Simulation summary

We ran HSE06 hybrid DFT on SrTiGe2O7 (C2, monoclinic) and found that its calculated least direct gap is 4.84 eV and its calculated band gap with spin-orbit coupling is 4.81 eV.
We ran GW (G₀W₀@r2SCAN) on Ti2GeO6 (P42/mnm, tetragonal) and found that its calculated least direct gap is 3.12 eV, its quasiparticle weight at valence top is 0.73, its quasiparticle weight at conduction bottom is 0.75, its calculated band gap with spin-orbit coupling is 3.12 eV and its calculated least direct gap with spin-orbit coupling is 3.12 eV.
When Cd2Sn2As3P (C2, monoclinic) is calculated with HSE06 hybrid DFT, the calculated least direct gap is 0.51 eV.
When K3ScU2S6 (C2/m, monoclinic) is calculated with HSE06 hybrid DFT, the calculated least direct gap is 0.60 eV.
When BaMg2Se3 (Immm, orthorhombic) is calculated with GW (G₀W₀@r2SCAN), the calculated least direct gap is 3.57 eV, the quasiparticle weight at valence top is 0.79, the quasiparticle weight at conduction bottom is 0.82, the calculated band gap with spin-orbit coupling is 3.19 eV and the calculated least direct gap with spin-orbit coupling is 3.55 eV.
We ran HSE06 hybrid DFT on NaYbCu2F8 (I422) and found that its calculated least direct gap is 5.50 eV.
When AcBiO4 (I41/a, tetragonal) is calculated with HSE06 hybrid DFT, the calculated least direct gap is 2.67 eV, the calculated band gap with spin-orbit coupling is 2.64 eV and the calculated least direct gap with spin-orbit coupling is 2.64 eV.
We ran HSE06 hybrid DFT on AgGeIrO6 (C2/c, monoclinic) and found that its calculated least direct gap is 1.20 eV.
We ran HSE06 hybrid DFT on U2O2IBr (P4mm, tetragonal) and found that its calculated least direct gap is 2.17 eV.
Experimentally, GaTe (P63/mmc) has a smallest direct gap of 1.45 eV (film, optical transmission). We ran r2SCAN+rVV10 on hexagonal gallium monotelluride and found that its calculated least direct gap is 1.15 eV.
When Li5PaS5 (C2/m) is calculated with HSE06 hybrid DFT, the calculated least direct gap is 3.03 eV, the calculated band gap with spin-orbit coupling is 2.82 eV and the calculated least direct gap with spin-orbit coupling is 2.83 eV.
When CsTlWS4 (P21/m, monoclinic) is calculated with HSE06 hybrid DFT, the calculated least direct gap is 2.87 eV, the calculated band gap with spin-orbit coupling is 2.71 eV and the calculated least direct gap with spin-orbit coupling is 2.82 eV.
We ran r2SCAN+rVV10 on C10H12O2 (P-1) and found that its calculated least direct gap is 5.46 eV.
When Li2IrCl6 (lithium hexachloroiridate(IV)) (Pnnm, orthorhombic) is calculated with HSE06 hybrid DFT, the calculated least direct gap is 1.37 eV.
We ran HSE06 hybrid DFT on stannite Ag2CdGeSe4 and found that its calculated least direct gap is 0.87 eV, its calculated band gap with spin-orbit coupling is 0.78 eV and its calculated least direct gap with spin-orbit coupling is 0.78 eV.
When Cu2WTe2Se2 (Fmm2, orthorhombic) is calculated with HSE06 hybrid DFT, the calculated least direct gap is 1.40 eV and the calculated band gap with spin-orbit coupling is 1.23 eV.
When LiSrYMg3N4 (C2/m, monoclinic) is calculated with HSE06 hybrid DFT, the calculated least direct gap is 2.78 eV and the calculated band gap with spin-orbit coupling is 2.77 eV.
When Cs3Sm3ZrS8 (R-3m, rhombohedral) is calculated with HSE06 hybrid DFT (remark: 4f levels left out), the calculated least direct gap is 2.65 eV.
When BaCaZr2O6 (P4/mmm, tetragonal) is calculated with r2SCAN meta-GGA, the calculated least direct gap is 4.12 eV.
When Li2CePuSe4 (P2/m, monoclinic) is calculated with HSE06 hybrid DFT, the calculated least direct gap is 2.18 eV.
When BaAgPdF6 (P1, triclinic) is calculated with HSE06 hybrid DFT, the calculated least direct gap is 2.81 eV.
When La2O2Te (lanthanum oxytelluride) (I4/mmm, tetragonal) is calculated with HSE06 hybrid DFT, the calculated least direct gap is 3.06 eV, the calculated band gap with spin-orbit coupling is 2.58 eV and the calculated least direct gap with spin-orbit coupling is 2.76 eV.
When Pd2Cm2O7 (Fd-3m, cubic) is calculated with HSE06 hybrid DFT, the calculated least direct gap is 1.57 eV.
When KCd4P3 (R-3m) is calculated with HSE06 hybrid DFT, the calculated least direct gap is 0.62 eV.
When Cu2CdSnS4 (I-42m) is measured, the band gap is 1.41 eV and the band gap is 1.38 eV. We ran HSE06 hybrid DFT on stannite copper cadmium tin sulphide and found that its calculated least direct gap is 1.09 eV and its calculated band gap with spin-orbit coupling is 1.08 eV.
When C12H13BrO3 (P21, monoclinic) is calculated with r2SCAN+rVV10, the calculated least direct gap is 4.28 eV.
We ran HSE06 hybrid DFT on AgMnH2Cl8 (C2/m) and found that its calculated least direct gap is 1.60 eV.
When AgPt2S4 (P2/m, monoclinic) is calculated with HSE06 hybrid DFT, the calculated least direct gap is 1.59 eV, the calculated band gap with spin-orbit coupling is 1.12 eV and the calculated least direct gap with spin-orbit coupling is 1.59 eV.
When Li2BaU2S7 (I4/mmm, tetragonal) is calculated with HSE06 hybrid DFT, the calculated least direct gap is 2.04 eV.
We ran HSE06 hybrid DFT on NaWF5 (C2/c, monoclinic) and found that its calculated least direct gap is 2.62 eV.
When FrPaO3 (Pm-3m, cubic) is calculated with r2SCAN meta-GGA, the calculated least direct gap is 3.10 eV.
When FeAsO2Cl (P21/m, monoclinic) is calculated with r2SCAN+U, the calculated least direct gap is 2.88 eV.